Computed values

According to r²SCAN+rVV10, La3STe2 (space group C2/m, monoclinic) has a cell volume per atom of 31 Å³ per atom.
According to HSE06, β-Fe2O5P (space group I41/amd, tetragonal) has a cell volume per atom of 11 Å³ per atom. In the lab, it shows a volume of 11.13 Å³/atom (17 K, diffraction).
At the vdW-DF-cx level, TiS (space group P63/mmc) shows a cell volume per atom of 15 Å³ per atom. In the lab, it shows a volume of 15.18 Å³/atom (diffraction).
At the r²SCAN+U level, MnNbO6Sr2 (space group I4/m, tetragonal) shows a cell volume per atom of 12 Å³ per atom.
At the r²SCAN+rVV10 level, Br8PbTcTl2 (space group P2/m, monoclinic) shows a cell volume per atom of 34 Å³ per atom.
At the r²SCAN level, FeZn (space group P4/mmm) shows a cell volume per atom of 13 Å³ per atom.
According to HSE06+D3, Bi2IrSe5 (space group P-1, triclinic) has a cell volume per atom of 26 Å³ per atom.
At the r²SCAN level, Ru3Sc2Ti (space group P4/mmm, tetragonal) shows a cell volume per atom of 16 Å³ per atom.
At the r²SCAN level, ScCo6Ge6 (space group P-62m) shows a cell volume per atom of 13 Å³ per atom.
According to r²SCAN, Ga4Ru2Y3 (space group C2/m, monoclinic) has a cell volume per atom of 20 Å³ per atom.
At the r²SCAN level, AgCsH2 (space group I-42d, tetragonal) shows a cell volume per atom of 20 Å³ per atom.
According to r²SCAN+rVV10, Cl6Fr2KLa (space group Fm-3m, cubic) has a cell volume per atom of 37 Å³ per atom.
According to LDA, CoNiW2 (space group I4/mmm, tetragonal) has a cell volume per atom of 13 Å³ per atom.
At the r²SCAN+rVV10 level, F3N2Pd (space group C2/m, monoclinic) shows a cell volume per atom of 14 Å³ per atom.
At the r²SCAN+rVV10 level, ScZr3 (space group Pm-3m, cubic) shows a cell volume per atom of 23 Å³ per atom.
According to r²SCAN, Ba2BiLaO6 (space group C2/m, monoclinic) has a cell volume per atom of 17 Å³ per atom.